Task: estimate the r2SCAN+U result for orthorhombic Y₃WO₇ (space group Cmcm, #63).
Answer: E above hull 15 meV per atom and theoretical density 6.50 g/cc

Q: What does r2SCAN meta-GGA give for tetragonal Ti₄FeCo₃ (space group P4/mmm, #123) (remark: metallic, and in good metals electrons carry most of the heat)?
A: The K/μ is 1.70, the speed of longitudinal sound waves is 6.43 km/s, the shear wave velocity is 3.69 km/s, the mean sound velocity vm is 4.10 km/s, the Debye temperature θD is 515 K and the minimum lattice thermal conductivity is 1.4 W/m·K.

In experiments on MgSiN2 (Pna21), the band gap is 5.6 eV (wurtzite-type superstructure, orthorhombic, powder, X-ray absorption and emission spectroscopy).
Q: What does DD-r2SCANH give for orthorhombic magnesium silicon nitride?
A: The calculated band-gap energy is 6.60 eV.

Task: estimate the r2SCAN+U result for triclinic CrTi₅(PO₄)₆ (space group P1, #1).
Answer: calculated band-gap energy 0.59 eV

Q: What does r2SCAN + SOC give for valence-band holes in monoclinic TiSnO₃ (space group P2₁/m, #11)?
A: The thermopower S with 1e+18 carriers/cm³ at 900 K is 714 μV K⁻¹, the thermopower S with 1e+19 carriers/cm³ at 900 K is 516 μV K⁻¹, the thermopower S with 1e+20 carriers/cm³ at 900 K is 319 μV K⁻¹ and the thermopower S with 1e+21 carriers/cm³ at 900 K is 140 μV K⁻¹.

Q: What does r2SCAN meta-GGA give for rhombohedral BaAgB₉O₁₅ (space group R3c, #161)?
A: The bulk modulus of elasticity is 58.4 GPa.

Task: estimate the r2SCAN meta-GGA result for NiPt3Ge4 (space group Pm).
Answer: elastic constant C11 235 GPa, elastic constant C12 134 GPa, elastic constant C13 125 GPa, elastic constant C22 220 GPa, elastic constant C23 113 GPa and elastic constant C33 212 GPa

Task: estimate the r2SCAN+rVV10 result for monoclinic Sr₂Bi₂O₂Te₃ (space group C2/m, #12) (at 600 K).
Answer: median speed of heat-carrying phonons along the lowest-κ direction 0.93 km/s and median relaxation time of heat-carrying phonons along the lowest-κ direction 7.4 ps

Task: estimate the r2SCAN meta-GGA result for hexagonal ScNi₂Sb (space group P6₃/mmc, #194).
Answer: imaginary part of the interband dielectric function at 0.5 eV 13, imaginary part of the interband dielectric function at 0.75 eV 31, imaginary part of the interband dielectric function at 1 eV 50, imaginary part of the interband dielectric function at 1.25 eV 27, imaginary part of the interband dielectric function at 1.5 eV 18 and imaginary part of the interband dielectric function at 2 eV 12

Q: What does r2SCAN + SOC give for YScN2 (space group P4/mmm)?
A: The VB split-off energy is 0.063 eV, the SOC-induced valence-band spin splitting is 0.00 meV, the coefficient α of the SOC-induced valence-band spin splitting is 0.00 eV Å, the conduction-band spin splitting is 0.00 meV and the conduction-band spin-splitting coefficient α is 0.00 eV Å.

Task: estimate the r2SCAN + SOC result for valence-band holes in pyrochlore bismuth stannate (space group Fd3̄m, #227) (remark: The holes are so heavy that they may hop rather than move in bands, which the calculation assumes).
Answer: thermopower S with 1e+18 carriers/cm³ at 600 K 838 μV K⁻¹, thermopower S with 1e+19 carriers/cm³ at 600 K 640 μV K⁻¹, thermopower S with 1e+20 carriers/cm³ at 600 K 441 μV K⁻¹ and thermopower S with 1e+21 carriers/cm³ at 600 K 239 μV K⁻¹

Task: estimate the r2SCAN+rVV10 result for monoclinic C₂H₆Br₂SSe (space group P2₁/c, #14).
Answer: calculated Eg^dir 2.51 eV

Q: What does r2SCAN+rVV10 give for orthorhombic SnVS₃ (space group Pnma, #62) (at 300 K)?
A: The median mean free path (MFP) of heat-conducting phonons is 10 nm, the median velocity of the phonons responsible for heat conduction is 1.8 km/s and the median phonon lifetime (heat-carrying modes) is 5.6 ps.

Task: estimate the r2SCAN+U+rVV10 result for Rb2MnI6 (space group Fm-3m).
Answer: plasma frequency ωp 1.62 eV, Fermi-surface rms average of vF 2.63 ×10⁵ m/s, electrical resistivity times electron MFP 54.2 ×10⁻¹⁶ Ω m² and spin polarization P of the electric current 84 %

Task: estimate the r2SCAN meta-GGA result for the (11-20) surface of AgAsSe2 (space group R-3m) (ending in AgAsSe2 over AgAsSe2).
Answer: direction-averaged surface stress (tensile positive) 0.0 N/m

Task: estimate the r2SCAN+rVV10 result for luzonite-type In₀.₇₅Ga₀.₂₅As (space group P4̄3m, #215) (at 600 K).
Answer: cubic anharmonic force as a percentage of the harmonic force at classical thermal displacements 25, four-phonon percentage of the total scattering rate of heat-carrying phonons 25 and percentage contribution of tunneling to thermal conductivity 2

Q: What does HSE06 hybrid DFT give for gray antimony (Sb) (+1% biaxial strain in the (11-20) plane)?
A: The lowest zone-centre optic mode frequency (negative when imaginary) is 127.9 cm^-1.

Q: What does r2SCAN with HSE06 band edges give for ZrSi₂/3C-SiC(001) (remark: this method failed its lab check)?
A: The n-type Schottky barrier is 0.47 eV and the p-type Schottky barrier is 1.75 eV.

Task: estimate the GGA-PBEsol result for tetragonal BaRu₂C₂ (space group I4/mmm, #139) (on the lattice of BaFe2C2).
Answer: lowest zone-centre optic mode frequency (negative when imaginary) 102.2 cm^-1

Q: What does r2SCAN meta-GGA give for orthorhombic ScRhZn (space group Cmcm, #63)?
A: The EFG Vzz (Sc) is 2.78 ×10²¹ V/m², the Sc quadrupolar asymmetry parameter ηQ is 0.15, the absolute value of the nuclear quadrupole coupling constant of scandium is 14.8 MHz, the highest NQR transition frequency for Sc is 3.16 MHz, the EFG Vzz (Rh) is 6.68 ×10²¹ V/m² and the Rh quadrupolar asymmetry parameter ηQ is 0.60.

Q: What does r2SCAN meta-GGA give for monoclinic Na₂LiAg₃Cl₆ (space group C2/m, #12)?
A: The ⟨q_Bader⟩(Na) is 0.88 e, the ⟨q_Bader⟩(Li) is 0.92 e, the ⟨q_Bader⟩(Ag) is 0.62 e and the ⟨q_Bader⟩(Cl) is -0.76 e.

Task: estimate the r2SCAN meta-GGA result for HfTi3N2 (space group P-3m1).
Answer: elastic constant C11 381 GPa, elastic constant C12 62.6 GPa, elastic constant C13 90.0 GPa, elastic constant C33 364 GPa, elastic constant C44 47.4 GPa and elastic constant C14 41.6 GPa

Q: What does r2SCAN with HSE06 band edges give for Nb_Ti in monoclinic BaTi₂F₁₀ (space group C2/c, #15) (remark: further charges may be stable)?
A: The (+/0) charge transition level above the VBM is 5.16 eV.

Task: estimate the r2SCAN+D3(BJ) result for orthorhombic ordered VS₀.₅Se₁.₅ (space group Pmm2, #25).
Answer: maximum spin magnetic moment on a single atom 1.135 μB

Q: What does PBEsol+D3(BJ) give for monoclinic C₁₂H₈AgN₅O₃ (space group C2, #5)?
A: The calculated minimum direct energy gap is 1.506 eV.

Task: estimate the r2SCAN meta-GGA result for hexagonal HfNb₂ (space group P6̄m2, #187).
Answer: formation energy from the elements 0.22 eV per atom

Task: estimate the HSE06 + SOC result for the AlAs₀.₈₇₅P₀.₁₂₅/Al₀.₈₇₅Ga₀.₁₂₅As heterojunction, pseudomorphic on GaAs(001).
Answer: conduction band step from AlAs₀.₈₇₅P₀.₁₂₅ to Al₀.₈₇₅Ga₀.₁₂₅As 0.119 eV, valence band step from Al₀.₈₇₅Ga₀.₁₂₅As to AlAs₀.₈₇₅P₀.₁₂₅ -0.129 eV, calculated energy gap of AlAs₀.₈₇₅P₀.₁₂₅ 1.974 eV and calculated energy gap of Al₀.₈₇₅Ga₀.₁₂₅As 1.965 eV

Q: What does r2SCAN meta-GGA give for kappa-phase Zr₉Mo₄Fe?
A: The one-dimensional rms displacement of Zr atoms at 0 K is 0.039 angstrom, the one-dimensional rms displacement of Mo atoms at 0 K is 0.035 angstrom and the one-dimensional rms displacement of Fe atoms at 0 K is 0.045 angstrom.

Q: What does r2SCAN meta-GGA give for tetragonal Nb₂AuSn (space group I4/mmm, #139)?
A: The total DOS at the Fermi energy calculated with SOC is 0.30 per eV per atom.

Task: estimate the r2SCAN meta-GGA result for tetragonal Mg₅IrAg (space group P4/mmm, #123).
Answer: unscreened Drude ħω_p 5.92 eV, smallest principal value of unscreened ħω_p 5.65 eV, position of the lowest plasmon resonance 11.16 eV, Q_LSP (−ε′/ε″) at 633 nm 1.0, fraction of incident sunlight absorbed by an opaque specimen 29 % and luminous transmittance T_lum for a 10 nm thin film 33 %

Q: What does r2SCAN meta-GGA give for monoclinic NbFePt₄ (space group C2/m, #12)?
A: The formation energy from the elements is -0.52 eV per atom.

Q: What does r2SCAN meta-GGA give for orthorhombic Ni₃Pt₂Ga₈ (space group Cmmm, #65)?
A: The unscreened Drude ħω_p is 5.81 eV, the smallest principal value of unscreened ħω_p is 5.26 eV, the position of the lowest plasmon resonance is 15.23 eV, the Q_LSP (−ε′/ε″) at 633 nm is 0.58, the fraction of incident sunlight absorbed by an opaque specimen is 32 % and the luminous transmittance T_lum for a 10 nm thin film is 35 %.